Simulation summary

We ran r²SCAN on Ta8GeSiSb4N2 [I422] and found that its atomic volume is 19.4 A^3/atom. Measurements on Ir7Sn4B3 (P63/m) find a volume of 14.96 Å³/atom (diffraction). We ran r²SCAN on Ir7Sn4B3 (iridium tin boride) [No. 176] and found that its atomic volume is 15.1 A^3/atom. We ran SevenNet-l3i5 (machine-learned potential) on Gd2La2ON3 [Pm] and found that its atomic volume is 16.7 A^3/atom. When CoCaOS [No. 186] is calculated with r²SCAN, the atomic volume is 16.6 A^3/atom. We ran SevenNet-0 (machine-learned potential) on Li2PbSe3 (lithium lead selenide) [No. 44] (remark: doubtful: it relaxed to a cell whose proportions differ from the given one's by over 8%) and found that its atomic volume is 26.3 A^3/atom. We ran r²SCAN on Zr6Ru7Ga17 intermetallic [No. 225] and found that its atomic volume is 15.8 A^3/atom. When AlB4P3As2 [R3m] (at 1.5 GPa) is calculated with r²SCAN, the atomic volume is 14.0 A^3/atom. When ScAlN2 [I41/amd] (-1.5% biaxial strain in the (110) plane) is calculated with PET-OMat-S (machine-learned potential), the atomic volume is 9.9 A^3/atom. We ran r²SCAN on Hf6ZnSe2 (hafnium zinc selenide) [No. 189] and found that its atomic volume is 19.2 A^3/atom. When Co6Mn5Fe intermetallic [No. 12] is calculated with HSE06 (remark: doubtful: it relaxed to a cell whose proportions differ from the given one's by over 8%), the atomic volume is 13.7 A^3/atom. We ran r2SCAN+D3(BJ)-ATM on Rb2KTeH [P4/mmm] and found that its atomic volume is 32.9 A^3/atom. As measured, In2Li2GeS6 (Cc) has a volume of 22.29 Å³/atom (296 K, diffraction). When In2Li2GeS6 [No. 9] is calculated with r2SCAN+D4, the atomic volume is 22.5 A^3/atom. When LaCuP (lanthanum copper phosphide) [No. 109] is calculated with PBEsol, the atomic volume is 19.3 A^3/atom. When ZrCuSn intermetallic [No. 194] is calculated with r²SCAN, the atomic volume is 18.6 A^3/atom. When Ga2ZnGeN4 [No. 31] is calculated with HSE06, the atomic volume is 11.4 A^3/atom. In the lab, Ce11O20 (P-1) shows a volume of 14.75 Å³/atom (diffraction). When Ce11O20 (cerium oxide) [No. 2] is calculated with r²SCAN, the atomic volume is 14.7 A^3/atom.